Calculated properties

r²SCAN run on monoclinic MgAg2SiTeSe3 in Cm, monoclinic, Cm order with 67% unlike pairs finished: unit cell dimension a = 8.421 Å, b = 8.249 Å, length of lattice vector c = 7.389 Å, mass density = 4.946 g/cm3, mean NN distance = 2.448 Å
r²SCAN run on orthorhombic Ta3Nb3Pt2 in Pmm2, orthorhombic finished: unit cell dimension a = 5.131 Å, b = 5.202 Å, length of lattice vector c = 5.171 Å, mass density = 14.58 g/cm3, mean NN distance = 2.645 Å
r²SCAN run on tetragonal Zr2CrZn in P4/mmm, tetragonal finished: unit cell dimension a = 3.300 Å, length of lattice vector c = 6.499 Å, mass density = 7.035 g/cm3, mean NN distance = 2.816 Å, shortest interatomic distance d_min = 2.787 Å
r²SCAN run on B2 ScRu in Pm-3m finished: unit cell dimension a = 3.194 Å; vs experimental value: a = 3.203 Å (experimental lattice constant quoted from earlier work)